{"formula": "CrMnAl2", "sg": "P4mm", "xc": "r²SCAN", "elastic constant (C11) [GPa]": 143, "elastic constant (C12) [GPa]": 63.4, "elastic constant (C13) [GPa]": 67.5, "elastic constant (C33) [GPa]": 160, "elastic constant (C44) [GPa]": 119, "elastic constant (C66) [GPa]": 110}
{"formula": "triclinic C10H9N3", "sg": "P-1, no. 2", "xc": "PET-OMAD-S+D3(BJ) (machine-learned potential)", "volume [Å³ per atom]": 9, "experiment": "volume 10.40 Å³/atom (200 K, diffraction)"}
{"formula": "C6H3Cl3", "sg": "C2/c", "case": "-1.6% biaxial strain in the (001) plane", "xc": "HSE06+D3", "longest distance from H to its first shell of neighbours [Å]": 1.082, "strain normal to the (001) plane [%]": 1.620}
{"formula": "orthorhombic CaYPt2", "sg": "Amm2, no. 38", "xc": "r²SCAN", "states at Fermi level with spin-orbit coupling [per eV per atom]": 0.45, "cohesive energy with spin-orbit coupling [eV/atom]": 5.22}
{"formula": "tetragonal Ba2MnNbO6", "sg": "I4/mmm, no. 139", "case": "evaluated at temperature T = 600 K", "xc": "r2SCAN+U", "frequency below which heat is carried in 100 nm grains (50%) [cm-1]": 105, "frequency below which heat is carried in 100 nm grains (90%) [cm-1]": 342}
{"formula": "orthorhombic indium vanadate", "xc": "r2SCAN0", "calculated band gap [eV]": 6.0}
{"formula": "NbPt2/6H-SiC(000-1) interface", "xc": "r²SCAN", "interface energy [J/m²]": 1.42}
{"formula": "AlAs/Al0.25Ga0.75As on GaAs(110)", "xc": "HSE06 + spin-orbit coupling", "electron barrier from the first layer into the second [eV]": 0.091, "hole barrier from the first layer into the second [eV]": -0.436, "calculated first layer's gap [eV]": 1.969, "calculated second layer's gap [eV]": 1.624}
{"formula": "Ba6Lu2W3O18", "sg": "R-3m", "xc": "r²SCAN", "electron density of states mass [m_e]": 7.0, "effective density of conduction states at 300 K [per cm³]": 4.7e+20, "distance to the next conduction band [eV]": 0.04, "hole mass [m_e]": 3.9, "hole density of states mass [m_e]": 6.7, "effective density of valence states at 300 K [per cm³]": 4.3e+20}
{"formula": "Ba2ZrSe2S2", "sg": "I4/mmm", "xc": "r2SCAN+rVV10", "highest phonon frequency [cm-1]": 453, "highest longitudinal phonon frequency at gamma [cm-1]": 425, "mean phonon frequency [cm-1]": 140, "Debye temperature of the mean phonon frequency [K]": 269, "widest phonon gap [cm-1]": 88, "zero point energy [meV/atom]": 26.1}
{"formula": "monoclinic Mn3Fe(PO4)4", "sg": "Pm, no. 6", "xc": "r2SCAN+U", "magnetisation [T]": 0.042}
{"formula": "cubic LiRhIn2", "sg": "Fm-3m, no. 225", "xc": "PET-OMAD-S (machine-learned potential)", "shear modulus (Hill average) [GPa]": 37.94, "Young's modulus (Hill average) [GPa]": 100.8, "elastic constant C11 [GPa]": 118.5, "elastic constant C12 [GPa]": 87.44, "elastic constant C44 [GPa]": 67.98, "Poisson's ratio (Hill average)": 0.328}